Ag2 Co1 Cu3 in P3m1, no. 156 | PBEsol+DMFT | electronic heat capacity coefficient: 48.492 mJ/(mol K²)
N6 Nb4 V1 Zr1 in R3, no. 146 | PBEsol+DMFT | electronic heat capacity coefficient: 12.25 mJ/(mol K²)
C4 Hf1 Zr5 in C2/m, no. 12 | DFT-r2SCAN | energy above hull (E$_{hull}$): 63 meV per atom | atomisation energy per atom: 7.36 eV per atom | Fermi-level density of states: 0.41 per eV per atom | bare Sommerfeld coefficient: 9.7 mJ/(mol K²) | ρ$_{calc}$: 7.30 g/cm³ | DFT+SOC formation energy: -0.830 eV per atom
CoSn in Pm-3m | PBEsol+DMFT | electronic heat capacity coefficient: 8.736 mJ/(mol K²)
Ni1 S6 Ti3 in R-3, no. 148, +0.8% (0001) biaxial strain | PBEsol+DMFT | electronic heat capacity coefficient: 12.29 mJ/(mol K²) [lab value: unstrained Ni0.3333TiS2 (alloy): Sommerfeld coefficient = 10 mJ/(mol K²)]
Nb1 P1 in Pnma, no. 62, constrained to the WP lattice | PBEsol+DMFT | electronic heat capacity coefficient: 1.446 mJ/(mol K²) [lab value: Nb1 P1 (I41md): Sommerfeld coefficient = 0.15 mJ/(mol K²) (below 10 K, from the heat capacity, on a single crystal)]
Cr1 Ga4 Ru5 in P4/mmm, no. 123 | DFT-r2SCAN | energy above hull (E$_{hull}$): 23 meV per atom | atomisation energy per atom: 4.90 eV per atom | Fermi-level density of states: 0.67 per eV per atom | bare Sommerfeld coefficient: 15.9 mJ/(mol K²) | ρ$_{calc}$: 10.37 g/cm³
cubic perovskite SrNbO3 in Pm-3m | PBEsol+DMFT | electronic heat capacity coefficient: 4.190 mJ/(mol K²)
Ta8B11 in Imm2 | DFT-r2SCAN | energy above hull (E$_{hull}$): 18 meV per atom | atomisation energy per atom: 7.74 eV per atom | Fermi-level density of states: 0.23 per eV per atom | bare Sommerfeld coefficient: 10.3 mJ/(mol K²) | ρ$_{calc}$: 13.21 g/cm³ | DFT+SOC formation energy: -0.802 eV per atom
V2 Zr1 in P6$_3$/mmc, no. 194 | DFT-r2SCAN | energy above hull (E$_{hull}$): 48 meV per atom | atomisation energy per atom: 4.96 eV per atom | Fermi-level density of states: 1.14 per eV per atom | bare Sommerfeld coefficient: 8.04 mJ/(mol K²) | ρ$_{calc}$: 6.28 g/cm³ [lab value: V2 Zr1 (Fd-3m): density = 6.4 g/cm³; V2 Zr1 (Laves phase, Fd-3m): Sommerfeld coefficient = 49.5 mJ/(mol K²)]
Rh9 V2 W1 in P4/mmm, no. 123 | DFT-r2SCAN | energy above hull (E$_{hull}$): 20 meV per atom | atomisation energy per atom: 5.88 eV per atom | Fermi-level density of states: 0.53 per eV per atom | bare Sommerfeld coefficient: 15.1 mJ/(mol K²) | ρ$_{calc}$: 12.27 g/cm³ | DFT+SOC formation energy: -0.355 eV per atom
Al9 Ir8 Ti13 in R3m, no. 160 | DFT-r2SCAN | energy above hull (E$_{hull}$): 0.0 meV per atom | atomisation energy per atom: 5.93 eV per atom | Fermi-level density of states: 0.05 per eV per atom | bare Sommerfeld coefficient: 3.6 mJ/(mol K²) | ρ$_{calc}$: 8.58 g/cm³ | DFT+SOC formation energy: -0.919 eV per atom
BaLaNi2As2 in P-3m1 | PBEsol+DMFT | electronic heat capacity coefficient: 7.182 mJ/(mol K²)
Al3 Fe2 Ir1 in P4/mmm, no. 123 | PBEsol+DMFT | electronic heat capacity coefficient: 27.456 mJ/(mol K²)
Po2 Sc1 Tl1 in R-3m, no. 166 | r2SCAN+rVV10 | energy above hull (E$_{hull}$): 0.0 meV per atom | atomisation energy per atom: 3.69 eV per atom | Fermi-level density of states: 0.016 per eV per atom | bare Sommerfeld coefficient: 0.16 mJ/(mol K²) | ρ$_{calc}$: 8.33 g/cm³ | DFT+SOC formation energy: -0.707 eV per atom
stannite-type Cu$_2$ZnSnS$_4$ | DFT-r2SCAN | isochoric heat capacity C$_V$ at T = 50 K: 56.0 J/(mol K) | isochoric heat capacity C$_V$ at T = 100 K: 110.4 J/(mol K) | isochoric heat capacity C$_V$ at T = 200 K: 164.0 J/(mol K) | isochoric heat capacity C$_V$ at T = 298 K: 181.6 J/(mol K) | isochoric heat capacity C$_V$ at T = 600 K: 195.2 J/(mol K) | isochoric heat capacity C$_V$ at T = 1000 K: 197.6 J/(mol K) [lab value: Cu2ZnSnS4 (I-4): heat capacity = 190 J/(mol K) (polycrystal, 295 K, relaxation calorimetry)]